Au2BaK in Fm-3m, No. 225, wavelength: 633, thickness: 10
functional: PBEsol
difference in %R between polarizations (λ = 633 nm): 0 points

rock salt strontium telluride in Fm-3m, No. 225, pressurized to 4 GPa
functional: r2SCAN
mean atomic volume: 34 Å^3/atom

CsF2Tl in R-3m, No. 166
functional: r²SCAN+rVV10
mean atomic volume: 23 Å^3/atom

B2 ScIr in Pm-3m
functional: r2SCAN
ρ: 11.89 g/cm³
energy relative to the most stable decomposition products: -122 meV per atom
E_coh per atom: 6.70 eV per atom
electronic density of states at the Fermi level N(EF): 0.19 per eV per atom

SrBi2O4 in I4/mmm
functional: a calculation of effective masses (r²SCAN on HSE06's structure, without spin-orbit coupling)
remark: or more
hole effective mass in the heaviest direction: 50 m₀

indium(I) iodide (InI) in P63/mmc, No. 194, constrained to the LaI lattice
functional: WC
DOS near EF (about ±0.2 eV): 0.174 states/eV per atom
average vF: 6.096 10⁵ m/s

AuCu4In3 in P-6m2, No. 187, pressurized to 5 GPa
functional: SevenNet-l3i5 (machine-learned potential)
mean atomic volume: 17 Å^3/atom

Pt5Si2 in I4/mmm, No. 139
functional: r2SCAN
formation energy from the elements: -0.7 eV per atom

defect chalcopyrite CdGa2Te4 in I-4
functional: PBE
formation energy from the elements: -0.4 eV per atom

CuFe2NaS4 in Pc, No. 7
functional: r2SCAN
ferromagnetic stabilization energy relative to the lowest competing magnetic order: -492 meV per magnetic atom

F6Li2V in P42/mnm, No. 136
functional: r²SCAN+U
ρ: 3.19 g/cm³
energy relative to the most stable decomposition products: -47 meV per atom

As4BGe3Rh in P1, No. 1
functional: r2SCAN
mean atomic volume: 18 Å^3/atom

AlMoO6Sc in P321, No. 150
functional: r²SCAN+U
ρ: 4.61 g/cm³
energy relative to the most stable decomposition products: 74 meV per atom

FNbO3Rb2 in I4mm, No. 107
functional: HSE06
calculated E_gap: 3.0 eV

RuCuTi2 in P4/mmm
functional: PET-OMAD-S (machine-learned potential)
lowest q = 0 optical phonon frequency ν_opt (minus sign if imaginary): 136.7 cm-1

Br6Cs2Fe in Fm-3m, No. 225
functional: r²SCAN+U
calculated E_gap: 0.0 eV

Cr2O8Pb3 in C2/c, No. 15
functional: r²SCAN+U
maximum on-site magnetic moment: 0.79 μ_B
saturation magnetization: 0.12 T
ferromagnetic stabilization energy relative to the lowest competing magnetic order: 2 meV per magnetic atom

Ga2InN3 in I-4m2, No. 119, -1% uniaxial strain parallel to [001]
functional: PBEsol
unit-cell parameter a: 3.295 Å
c-axis length: 13.93 Å
ρ: 6.505 g/cm³
mean nearest-neighbour (NN) spacing: 1.989 Å
shortest N–neighbor distance in the first coordination shell: 1.959 Å
maximum first-shell N–neighbour separation r_max: 2.130 Å

distorted rutile CrF2 in P21/c
functional: PBE
formation energy from the elements: -2.2 eV per atom
measured: formation enthalpy -2.693 eV/atom (298 K)

As5Sn4Zn2 in P-3m1, No. 164
functional: r²SCAN+rVV10
charge-current spin polarization Pj (majority spin positive): 0.0 %
root-mean-square band velocity at EF: 8.46 10⁵ m/s
smallest unscreened plasma frequency for any polarisation direction: 4.22 eV
resistivity–mean free path product: 17.4 10⁻¹⁶ Ω m²
ρ × λ (best axis): 15.9 10⁻¹⁶ Ω m²
(ρλ)_max (worst axis): 21.8 10⁻¹⁶ Ω m²

Ag3Au2Ni3Sn4 in P2/m, No. 10
functional: PBE
calculated E_gap: 0.0 eV

MoTa in P4/nmm, No. 129
functional: PET-OMAD-S (machine-learned potential)
formation energy from the elements: -0.1 eV per atom

Cs2H5NaPt in P4/mmm, No. 123
functional: the Bethe-Salpeter equation (on r²SCAN's bands)
Eb^BSE (lowest singlet exciton): 0.381 eV
E(first non-dark singlet) − E(S1): 0.000 meV

As2CuTh in P4/nmm, No. 129
functional: r2SCAN
ρ: 9.15 g/cm³
energy relative to the most stable decomposition products: 36 meV per atom
E_coh per atom: 4.80 eV per atom
electronic density of states at the Fermi level N(EF): 0.27 per eV per atom

Bi5KTi3 in P6/mmm, No. 191
functional: r2SCAN
ρ: 7.53 g/cm³
energy relative to the most stable decomposition products: -24 meV per atom
E_coh per atom: 3.25 eV per atom
electronic density of states at the Fermi level N(EF): 0.57 per eV per atom

C15 Mo2Zr in Fd-3m, No. 227, (001)-plane biaxial strain: -2.4%
functional: PBE
DOS near EF (about ±0.2 eV): 0.561 states/eV per atom
E_strained − E_unstrained: 16.01 meV per atom
average in-plane stress (tensile positive): -5.867 GPa

CoNa2O3 in Fddd, No. 70
functional: r2SCAN
ρ: 4.29 g/cm³
energy relative to the most stable decomposition products: 14 meV per atom
E_coh per atom: 4.02 eV per atom

K2CaMgF6 in Fm-3m
functional: PET-MAD-S 1.6 (machine-learned potential)
Debye temperature from elastic constants: 448.8 K

β-LiPb in Pm-3m, No. 221
functional: r²SCAN+rVV10
formation energy from the elements: -0.3 eV per atom
measured: formation enthalpy -61.2 kJ/mol (β-brass type, 298 K)

marcasite iron disulfide in Pnnm, No. 58, pressurized to 15 GPa
functional: PBEsol
unit-cell parameter a: 4.254 Å
lattice parameter b: 5.221 Å
c-axis length: 3.268 Å
ρ: 5.489 g/cm³
mean nearest-neighbour (NN) spacing: 2.142 Å
shortest Fe–neighbor distance in the first coordination shell: 2.142 Å
measured: FeS2 (Pnnm): a = 4.445, b = 5.425, c = 3.386 Å (diffraction, on the paper's own axes); FeS2 (marcasite, Pnnm) at ambient pressure: density 4.85 g/cm³

AgCrSe2 in R3m
functional: r2SCAN
conduction-band effective mass: 0.53 m₀

beta-lithium nitride
functional: PET-OMAD-S (machine-learned potential)
bulk modulus B0: 70 GPa